At the r2SCAN+rVV10 level, FrICl₂ (space group R3̄m) shows a field gradient Vzz (Cl) of 21.9 ×10²¹ V/m², a field gradient's asymmetry (Cl) of 0.00, a quadrupole coupling size (Cl) of 43.2 MHz and a highest NQR line (Cl) of 21.6 MHz.

At the r2SCAN level, Hf₅Mn₄Ni (space group P4/mmm) shows a states at the Fermi level of 0.64 per eV per atom.

According to r2SCAN+rVV10, CrFe₄Pd (space group F4̄3m) has a density of states within about 0.2 eV of the Fermi level of 0.703 states/eV per atom, a spin polarisation near the Fermi level of -28.96 % and a largest spin moment on one atom of 3.422 μB.

According to r2SCAN+rVV10, the PdTe₂/ML PdSe₂ contact has a unrelaxed work of separation of 0.319 J/m², a spacing of 3.07 Å, a work function of the contact of 4.80 eV and a change of vacuum level on adding the sheet of -0.0205 eV.

At the r2SCAN with HSE06 band edges level, a missing yttrium atom (V_Y) in YIn₃S₆ (space group P2₁/m) (in the growth that favours it most) (remark: further charges may be stable) shows a formation energy with Fermi level in mid gap of 0.75 eV.

At the r2SCAN+rVV10 level, SrRhBi₂ (space group Immm) shows a field gradient Vzz (Rh) of -3.80 ×10²¹ V/m² and a field gradient's asymmetry (Rh) of 0.57.

According to r2SCAN, SrMgGa2Al (space group I-4m2) has a nearest neighbours (Ga–Ga) of 2.55 Å, a nearest neighbours (Ga–Al) of 2.72 Å, a nearest neighbours (Mg–Ga) of 2.72 Å and a nearest neighbours (Sr–Ga) of 3.36 Å.

According to r2SCAN, SrY₈ (space group Fmmm) has a states at the Fermi level per eV per atom of its element (Sr 4d) of 0.72 and a states at the Fermi level per eV per atom of its element (Y 4d) of 0.95.

According to PBEsol, Y₂AgC (space group R3̄m) has a bulk modulus of 79 GPa.

According to HSE06, the (110) surface of NaCaP (space group F-43m) (14.2 Å film) has a computed smallest direct gap of 2.229 eV.

According to r2SCAN+rVV10 with HSE06 band edges, a carbon-for-nitrogen substitution (C_N) in BN (space group P6₃/mmc) (remark: further charges may be stable; The perfect crystal gains by a distortion that a defect or a carrier set off in another calculation, so it is probably unstable at 0 K, and these numbers are for the undistorted form) has a transition level above valence band (0/-1) of 2.42 eV and a transition level below conduction band (0/-1) of 2.35 eV.

At the r2SCAN+rVV10 level, AuGaTe₄ (space group C2/m) shows an interband ε2 (3 eV) of 9.4 and an interband ε2 (5 eV) of 6.9.

At the r2SCAN level, CoPtB (space group Fdd2) shows a nearest neighbours (Co–B) of 2.03 Å and a nearest neighbours (Pt–B) of 2.17 Å.

According to r2SCAN, KNaAmNbO₅ (space group P4/nmm) has a nearest neighbours (Nb–O) of 1.84 Å, a nearest neighbours (Na–O) of 2.27 Å, a nearest neighbours (Am–O) of 2.46 Å and a nearest neighbours (K–O) of 2.87 Å.

At the HSE06 level, a neutral tin-on-cadmium antisite defect (Sn_Cd) in CdSnGe₂O₇ (space group Imma) (44-atom cell) shows a mean outward shift of the defect site's first shell of neighbours of 0.051 Å and a largest shift of a host atom of 0.093 Å.

According to TM, TiAgB (space group Cmcm) has a volume of 12.4 Å³/atom.

At the r2SCAN+U shifted to the HSE06 gap level, Na2Fe(CO3)(SO4) (space group P21/m) shows an onset of direct absorption at 1 per μm of 5.27 eV, a computed onset above band gap of 1.05 eV, an onset of direct absorption at 10 per μm of 5.32 eV, a direct absorption at 589 nm of 0.00 per μm and an efficiency of an ideal solar cell 0.5 μm thick by direct absorption of 0.0 %.

At the r2SCAN level, YPt₂B₂C (space group I4/mmm) shows a density of 11.04 g/cm³, an energy above competing phases of 63 meV/atom, a cohesive energy of 6.59 eV/atom and a states at Fermi level of 0.37 per eV per atom.

At the HSE06+SOC level, hole-type charge carriers in HfZr₃O₈ (space group P1̄) shows a highest power factor over relaxation time (300 K) of 15 ×10¹⁰ W/(m K² s), a highest power factor over relaxation time (600 K) of 25 ×10¹⁰ W/(m K² s) and a highest power factor over relaxation time (900 K) of 34 ×10¹⁰ W/(m K² s).

At the r2SCAN level, Y₃PN₅ (space group I4/mcm) shows a highest mode slope of 4.3 cm-1/GPa, a highest mode Gruneisen parameter of 0.74, a least Gruneisen parameter of modes from 50 cm-1 of 0.4 and a bulk modulus of 167 GPa.

According to HSE06, skippenite (Bi2TeSe2) (space group R-3m) has a computed least direct gap of 1.19 eV and a computed band gap with spin-orbit coupling of 0.18 eV. In the lab, Bi2TeSe2 (alloy, R-3m) shows a band gap of 0.25 eV (ARPES at 10-80 K).

At the r2SCAN+rVV10 level, a-Si–Zr–O–N (34.3 at.% Si, 5.6 at.% Zr, 20.4 at.% O and 39.6 at.% N) (remark: a learned potential made the glass; this method failed its lab check; its conductivities tend to be low) shows a Allen-Feldman thermal conductivity at 300 K of 1.07 W/(m K) and a thermal diffusivity at 300 K of 0.520 mm²/s.

At the r2SCAN level, the (001) surface of pekovite (SrSi₂B₂O₈) (terminated by 2 Si over 3 O, from the bulk band edges) shows a surface electron affinity of 1.60 eV.

According to r2SCAN, Li₄PbPdO₆ (space group C2) has a field gradient Vzz (Pb) of 10.8 ×10²¹ V/m² and a field gradient's asymmetry (Pb) of 0.19.

According to r2SCAN, YNi₆P₄ (space group P6̄m2) has a states at the Fermi level of 0.37 per eV per atom.

According to HSE06, CrCl₂ (space group Pnnm) has a sizes of the largest moments within atomic spheres (Cr) of 3.45 μB. As measured, it has an ordered moment of 3.86 μB (distorted rutile, for Cr).

At the LDA level, WMo₃ (space group Fm3̄m) shows a bulk modulus of 304 GPa.

According to r2SCAN+rVV10, CsCdAlSb₂ (space group Cmme) has a field gradient Vzz (Al) of -0.79 ×10²¹ V/m², a field gradient's asymmetry (Al) of 0.40, a quadrupole coupling size (Al) of 2.79 MHz, a highest NQR line (Al) of 0.813 MHz, a field gradient Vzz (Sb) of 11.3 ×10²¹ V/m² and a field gradient's asymmetry (Sb) of 0.09.

According to r2SCAN+rVV10, CsNaRuBr₆ (space group C2) has a nearest neighbours (Ru–Br) of 2.48 Å, a nearest neighbours (Na–Br) of 2.88 Å and a nearest neighbours (Cs–Br) of 3.51 Å.

At the PBEsol level, Hf5Zr3N8 (space group P2/m) (-2.25% biaxial strain in the (001) plane) shows a density of states within about 0.4 eV of the Fermi level of 0.276 states/eV per atom, an energy relative to the unstrained cell of 18.98 meV/atom and a mean in-plane stress, positive in tension of -11.76 GPa.

At the r2SCAN+rVV10 level, C₁₂H₁₈NiO₄ (space group P1̄) shows a mean Bader charge (Ni) of 1.13 e, a mean Bader charge (H) of 0.04 e, a mean Bader charge (C) of 0.23 e and a mean Bader charge (O) of -1.16 e.

According to HSE06, Li2GeSe3 (space group Imm2) (-1% biaxial strain in the (001) plane) (remark: without LO-TO splitting) has a top optical phonon of 367 cm-1.